DFT results

- C13H6Br2ClN2O3Re (P-1, triclinic): r2SCAN+rVV10 hull distance 259 meV per atom, cohesive energy per atom 5.40 eV/atom, density ρ 2.65 g/cm^3, ΔEf with SOC -0.231 eV/atom
- Au2BaGeSe2S2 (C2, monoclinic): r2SCAN+SOC VB spin splitting 27 meV, k-linear spin-splitting coefficient of the valence band 0.27 eV Å, energy separation of the spin-split conduction bands 7 meV, k-linear conduction-band spin-splitting coefficient 0.26 eV Å
- AuCu6Si (P-6m2, hexagonal): r²SCAN Cu 3d PDOS per atom integrated over occupied states 9.8, EF-referenced center of mass of the occupied Cu 3d partial DOS -3.22 eV, Au 5d PDOS per atom integrated over occupied states 9.7, EF-referenced center of mass of the occupied Au 5d partial DOS -5.38 eV, Si 3p PDOS per atom integrated over occupied states 3.4, EF-referenced center of mass of the occupied Si 3p partial DOS -4.30 eV
- hexagonal lanthanum oxysulfide (P-3m1, trigonal), temp. 600 K: r²SCAN lattice thermal conductivity 5.0 W/m·K, isotopically pure κph 5.0 W/m·K, lattice thermal conductivity at a crystallite size of 100 nm 3.5 W/m·K, lattice thermal diffusivity αL 2.5 mm²/s, constant-volume volumetric heat capacity ρc_v 2.02 MJ/(m³ K), heat-capacity-weighted anharmonic linewidth (% of frequency) 3.9
- NZP-type KHf2P3O12, temp. 300 K: r²SCAN lattice thermal conductivity along the a axis within a single 100 nm grain 1.2 W/m·K, κL along b in a single 100 nm grain 1.2 W/m·K
- Be2RbP3O10 (C2/c, monoclinic): r²SCAN modulus of rigidity (G) 27.9 GPa, Young's modulus 68.9 GPa, Poisson ratio 0.24, density ρ 2.80 g/cm^3, bulk modulus B 41.5 GPa, universal anisotropy index A^U 0.69
- ScFe2In (Pmma): r²SCAN 11 component of the elastic stiffness tensor in Voigt notation 185 GPa, 12 component of the elastic stiffness tensor in Voigt notation 76.0 GPa, 13 component of the elastic stiffness tensor in Voigt notation 35.1 GPa, 22 component of the elastic stiffness tensor in Voigt notation 162 GPa, 23 component of the elastic stiffness tensor in Voigt notation 66.1 GPa, 33 component of the elastic stiffness tensor in Voigt notation 161 GPa
- CoSc (Cmcm, orthorhombic): r2SCAN+SOC orbital moment per Sc atom (M ∥ c) -0.004 μ_B, orbital moment per Co atom (M ∥ c) 0.049 μ_B
- ZnAl2GeSb4 (I-42m), carriers: both: a thermal average over PBEsol's bands (fitted to HSE06's, with spin-orbit coupling) electron conductivity effective mass (HSE06) 0.296 m₀, conductivity effective mass of holes from the HSE06 band structure 0.339 m₀
- Ta2MgB6 (P6/mmm, hexagonal): r²SCAN electronic DOS at the Fermi energy 0.15 per eV per atom
- YMgB14 (Imma): r²SCAN ε2^inter(0.5 eV) 14, ε2^inter(0.75 eV) 12, ε2^inter(1 eV) 6.7, ε2^inter(1.25 eV) 5.9, ε2^inter(1.5 eV) 6.1, ε2^inter(2 eV) 2.9
- CdMgO2 (R-3m, rhombohedral), (01-12) facet, top layer O, then MgCd, from the bulk band edges: r²SCAN E_vac − E_CBM 5.71 eV
- sodium borohydride (P42/nmc, tetragonal): SCAN G_iso 12.1 GPa, aggregate Young's modulus 31.1 GPa, polycrystalline Poisson's ratio ν 0.289
- ZnAu5Cu4 (P4/mmm, tetragonal): r²SCAN nearest-neighbour Cu–Au distance 2.67 Å, nearest-neighbour Au–Zn distance 2.73 Å
- hexagonal iron germanide (P6/mmm, hexagonal), +3% [0001] uniaxial strain, lateral dimensions fixed: PBEsol+DMFT maximum long-time d-shell magnetic moment in the paramagnetic phase 1.299 μ_B, maximum instantaneous local moment of a d shell 2.071 μ_B, quasiparticle mass enhancement 1/Z 3.194
- PtFe7 (Im-3m, cubic): r²SCAN heat of formation -0.12 eV/atom
- BeZn3Se4 (P-43m, cubic), (331) facet: r²SCAN surface formation energy 0.61 J/m²
- UCoKSe3 (Cmcm, orthorhombic), temp. 300 K: r2SCAN+rVV10 median phonon group velocity (heat-carrying modes, κ_max direction) 1.3 km/s, median lifetime of phonons carrying heat along the best-conducting direction 11 ps
- Pd4Sr2Sb3P (P-4m2, tetragonal): r²SCAN heat of formation -0.80 eV/atom
- Ti2GeSi (P21/m, monoclinic): r²SCAN ΔVZP/V_static 0.56 % of volume, volume V at T = 300 K 15.50 A^3/atom, density at 300 K 5.26 g/cm^3, static-lattice bulk modulus 144 GPa, bulk modulus B at 0 K 141 GPa, bulk modulus B at 300 K 138 GPa
- ZnBa2F6 (I4/mmm, tetragonal), self-trapped hole: r²SCAN polaron self-trapping energy 1.17 eV, level position above the VBM 2.84 eV, strain energy of the distorted lattice 1.60 eV, migration barrier 0.40 eV
- Ga2CuAgO4 (P-6m2, hexagonal): an optimally tuned hybrid (PBE-based) tuned fraction of short-range exact exchange 27.4 %, Wannier spread Ω of the orbital used for tuning 0.73 Å²
- CdSnO3 (R-3c), -1% biaxial strain in the (0001) plane: TASK calculated min. direct gap 2.454 eV [experiment: unstrained CdSnO3 (Pnma): band gap 3.0 eV (powder)]
- La3SbS6 (Cmc21, orthorhombic): r2SCAN+rVV10 energy spacing of the two uppermost valence bands 0.29 eV